Simulation summary

## Ba2CaWH6 in Fm-3m
r²SCAN results
bulk modulus: 58 GPa

## Pb3ZnSi5O14 in P321
a hybrid's calculation of manganese's light (HSE06 ΔSCF on r2SCAN+U's structure, scaled to measurement) results
Mn²⁺ emission energy: 1.67 eV

## VFeCaO₅ in P1̄
r²SCAN results
mass density: 3.87 g/cc
signed distance to the hull of all other phases (positive above): 29 meV atom⁻¹
cohesive energy per atom: 5.77 eV atom⁻¹

## InSbTe₃ in R3m, two-dimensional crystal, 1 ML
PBE+D3(BJ) results
cleavage energy E_cl: 0.5 J m⁻²

## PbO2 in P-3m1
optB86b-vdW results
calculated smallest direct gap: 0.20 eV

## K₃SBr in Pm3̄m
r2SCAN+rVV10 results
formation enthalpy: -1.4 eV atom⁻¹

## antifluorite Na₂Se, at a pressure of 2 GPa
GGA-PBEsol results
atomic volume: 24 A^3/atom
measured: Na2Se (Fm-3m) at ambient pressure: volume = 26.31 Å³/atom (diffraction)

## AlB2-type ScB2 in P6/mmm
GGA-PBEsol results
unit cell dimension a: 3.127 Å
unit-cell edge length c: 3.491 Å
mass density: 3.739 g/cc
average distance from each atom to its closest neighbor: 2.041 Å
mean bond length at the Sc site for 12-fold coordination: 2.511 Å
measured: a = 3.146, c = 3.517 Å (AlB2 type), density = 3.67 g/cm³ (hexagonal)

## VTa₂N₃ in P6̄m2, in the Ta₂NbN₃ lattice
r²SCAN results
average distance from each atom to its closest neighbor: 2.213 Å
mean bond length between the V site and its 6 nearest neighbours: 2.175 Å

## TlSmSe2 in R-3m
a fit to the RPA's screening (on r2SCAN's bands) results
screening parameter μ: 1.19 Å⁻¹

## BN in F4̄3m
GGA-PBE results
calculated energy band gap: 4.5 eV
measured: band gap = 6.1 eV (cubic)

## V8O in P42/mnm
r²SCAN results
bulk modulus: 211 GPa